Calculated properties

Within r²SCAN, Bi4MgO8 [P1] (remark: without LO-TO splitting) is found to have a maximum zone-center phonon frequency (no LO-TO splitting) of 608 cm-1.
AgCu2I4 [I-4] was studied in PET-OMat-S (machine-learned potential) (remark: without LO-TO splitting), where its maximum zone-center phonon frequency (no LO-TO splitting) equals 153 cm-1.
Within PET-OMat-S+D3(BJ) (machine-learned potential), COS [R3m] (remark: without LO-TO splitting) is found to have a maximum zone-center phonon frequency (no LO-TO splitting) of 2027 cm-1. Measurements on COS (R3m) find a highest zone-centre phonon of 2004 cm⁻¹ (film, 65 K, infrared transmission at normal incidence).
Within r²SCAN, Mg$_{4}$SiS$_{6}$ [Cc] (remark: without LO-TO splitting) is found to have a maximum zone-center phonon frequency (no LO-TO splitting) of 575 cm-1.